ordered BaPt2Sn1.5Ge0.5 in P-4m2 / r2SCAN meta-GGA / Ba 5d partial density of states at the Fermi level per eV per Ba atom 0.46 / Pt 5d partial density of states at the Fermi level per eV per Pt atom 0.29 / Sn 5s partial density of states at the Fermi level per eV per Sn atom 0.049 / Sn 5p partial density of states at the Fermi level per eV per Sn atom 0.55 / Ge 4s partial density of states at the Fermi level per eV per Ge atom 0.050 / Ge 4p partial density of states at the Fermi level per eV per Ge atom 0.41
AlCNb2 MAX phase in P6_3/mmc / r2SCAN meta-GGA / shear modulus μ 120 GPa / elastic modulus (E) 296 GPa / Poisson's ratio (μ) 0.23 / D_calc 6.41 g/cc / B 185 GPa / universal anisotropic index 0.16 [experiment: shear modulus = 117 GPa (polycrystal, ultrasonic speeds of sound), Young's modulus = 294 GPa (polycrystal), Poisson's ratio = 0.21, density = 6.44 g/cm³ (ceramic), bulk modulus = 165 GPa (sound velocities)]
Ag3LaO12Ti4 in Im-3 / r2SCAN meta-GGA / bulk modulus K 209 GPa
C4SiTiV2 in P3m1, +1.5% axial strain in the [0001] direction / r2SCAN meta-GGA / lowest optical-branch frequency at the BZ center (negative for an imaginary mode) 100.6 cm^-1
CdCN2 in R-3m / the study of doping limits (r2SCAN, against HSE06's band edges) / p-type Fermi level limit above Ev 0.53 eV / n-type doping limit below the conduction band minimum 0.97 eV
Cu4GdTl in F-43m / r2SCAN meta-GGA / EFG asymmetry (Tl) 0.25
scheelite-type BaMoO4 in I41/a / PET-OMATPES (a learned potential that was trained on r2SCAN), at its own relaxed structure and not DFT's / ΔEf -2.77 eV per atom [experiment: formation enthalpy = -1550 kJ/mol (scheelite, tetragonal, powder, 298.15 K, solution calorimetry)]
Ga2GeTe in I-42d, Mg replacing Ga, at the defect's most favorable μ limit / r2SCAN+rVV10 with HSE06 band edges / ΔEf(q = 0) with the Fermi energy at the VBM 1.67 eV / ΔEf(q = -1) with the Fermi energy at the VBM 1.69 eV
AgAl2LaPt in P4/nmm / r2SCAN meta-GGA / λep 0.57 / percentage of the electron-phonon coupling constant λ from the three lowest branches 33 % / superconducting transition temperature 1.4 K / Tc (anisotropic) 1.4 K / Tc^McMillan 1.6 K / Tc (Allen-Dynes) 1.7 K
Ga4La2MgNi3 in P-4m2 / r2SCAN meta-GGA / La 5d partial density of states at the Fermi level per eV per La atom 0.82 / La 4f partial density of states at the Fermi level per eV per La atom 0.079 / Ni 3d partial density of states at the Fermi level per eV per Ni atom 0.58 / Ga 4s partial density of states at the Fermi level per eV per Ga atom 0.028 / Ga 4p partial density of states at the Fermi level per eV per Ga atom 0.67
O-form phosphorus pentoxide / r2SCAN meta-GGA / isochoric specific heat capacity (298 K) 0.730 J g⁻¹ K⁻¹
2H-silicon carbide in P6_3mc, +3.6% shear deformation between [11-20] and [1-100] / PET-OMAD-S (machine-learned potential) / elastic strain energy 7.782 meV/atom / shear stress σs 6.676 GPa
Hf3OTa in Pm-3m, +4.5% axial strain in the [110] direction / PET-OMat-S (machine-learned potential) / elastic strain energy 18.60 meV/atom / axial stress under uniaxial loading (tensile positive) 7.360 GPa
BaFSe2Y in P4/mmm, biaxial ε∥ = -2%, (001) plane / DFT-LDA / orientationally averaged electronic relative permittivity εr,∞ 5.936 / long-wavelength refractive index n∞ averaged over polarisation directions 2.436 / birefringence (ne − no) -0.412
BCaGaO4 in Ccc2 / GW (G0W0 from r2SCAN) / theoretical lowest direct bandgap 7.21 eV / renormalisation factor Z at the valence-band maximum 0.79 / Z(CBM) 0.86 / theoretical band gap in the presence of spin-orbit coupling 7.12 eV / theoretical spin-orbit-corrected direct band-gap energy 7.21 eV
BaSr2Ga in P4/mmm / HSE06 hybrid DFT / lowest optical-branch frequency at the BZ center (negative for an imaginary mode) 37.72 cm^-1